[DFT (LDA)] trigonal ordered Sn0.2Si0.8C in No. 156: calculated band gap = 0.84 eV
[DFT-PBE] orthorhombic RuAsSb in No. 31 (remark: doubtful: the gap is so narrow that the bands may be crossed or inverted): calculated band gap = 0.05 eV
[r2SCAN+rVV10] trigonal PtBa2 in No. 164: calculated band gap = 0.00 eV
[HSEsol] tetragonal platinous sulfide, pressurized to 6 GPa: calculated band gap = 1.52 eV [experiment: PtS (P42/mmc) at ambient pressure: optical gap 0.8 eV (298 K)]
[DFT (LDA)] CsCl-type RhMg in No. 221: calculated band gap = 0.00 eV
[DFT-HSE06] orthorhombic metaarsenious acid (HAsO2) in No. 29: calculated band gap = 4.92 eV
[DFT-HSE06] tetragonal Rb2SbCl6 in No. 123: calculated band gap = 0.19 eV
[DFT-HSE06] orthorhombic PdNaKS2 in No. 59: calculated band gap = 1.96 eV
[DFT-r2SCAN] orthorhombic AlTmSi in No. 63 (remark: 4f levels left out): calculated band gap = 0.00 eV
[DFT-r2SCAN] cubic Mg3Gd in No. 221: calculated band gap = 0.00 eV
[PBE0] trigonal ordered MoS0.5Se0.5Te in No. 156, (0001) in-plane biaxial strain of +2% (remark: doubtful): calculated band gap = 0.92 eV
[DFT-HSE06] orthorhombic NbKSe3 in No. 33: calculated band gap = 0.10 eV
[AM05] orthorhombic Al2In4P3As3 in No. 25, (001) in-plane biaxial strain of -3%: calculated band gap = 0.71 eV
[GW (G0W0 from PBEsol)] tetragonal AlIn2Sb3 in No. 119: calculated band gap = 0.77 eV
[GW (G0W0 from PBE)] ZnO in F-43m: calculated band gap = 1.91 eV [experiment: band gap 3.27 eV (zinc blende)]
[HSE03] hexagonal lanthanum lutetium oxide (LaLuO3) in No. 187: calculated band gap = 2.92 eV [experiment: LaLuO3 (Pnma): optical gap 5.6 eV (at an unstated temperature, on a single crystal)]
[DFT-r2SCAN] rhombohedral PbGe3Te4 in No. 160: calculated band gap = 0.71 eV
[HSE06@PBE] trigonal Mg2BaSb2 in No. 164, pressurized to 1.5 GPa: calculated band gap = 1.33 eV
[DFT-HSE06] MgAl2H8 in P2: calculated band gap = 4.26 eV
[HSE06@PBE] monoclinic ordered Sn0.25Ge0.5Si0.25O2 in No. 12, (001) in-plane biaxial strain of +1%, no out-of-plane cell relaxation: calculated band gap = 3.53 eV
[HSEsol] BaSrAg4Se4 in P4/mmm: calculated band gap = 1.33 eV
[DFT-PBE] rhombohedral AlBP2 in No. 160, (11-20) in-plane biaxial strain of -1%: calculated band gap = 0.53 eV
[r2SCAN+D4] tetragonal disilver selenide (Ag2Se) in No. 90: calculated band gap = 0.10 eV [experiment: Ag2Se (P212121): band gap 0.08 eV (293 K)]
[DFT-PBE] fluorite-type Ga2Pt, (110) in-plane biaxial strain of -3%: calculated band gap = 0.00 eV [experiment: unstrained Ga2Pt (CaF2 type, Fm-3m): band gap 0 eV (a metal, no gap)]
[GW (G0W0 from PBE)] burnt lime (CaO), uniaxial strain ε = -0.8% along [111]: calculated band gap = 5.91 eV [experiment: unstrained CaO (Fm-3m): band gap 7.0 eV]
[DFT-PBE] monoclinic TaHfInO6 in No. 4: calculated band gap = 3.18 eV
[DFT-PBEsol] hexagonal close-packed yttrium, (11-20) in-plane biaxial strain of +0.75%: calculated band gap = 0.00 eV [experiment: unstrained Y (α, P63/mmc): band gap 0 eV (a metal, no gap)]
[DFT-PBEsol] tetragonal AlBAs2 in No. 115: calculated band gap = 0.56 eV
[DD-RSH-CAM with spin-orbit coupling] Cs3LiAg2Te3 in P3m1: calculated band gap = 1.97 eV
[DD-r2SCANH with spin-orbit coupling] TaNbSe2Cl2 in Pmn21: calculated band gap = 1.15 eV
[DFT-HSE06] monoclinic Ag3TlTe2 in No. 12: calculated band gap = 0.90 eV
[DFT-HSE06] L12 SnPd3 in No. 221, lattice fixed to that of Pd3Pb: calculated band gap = 0.00 eV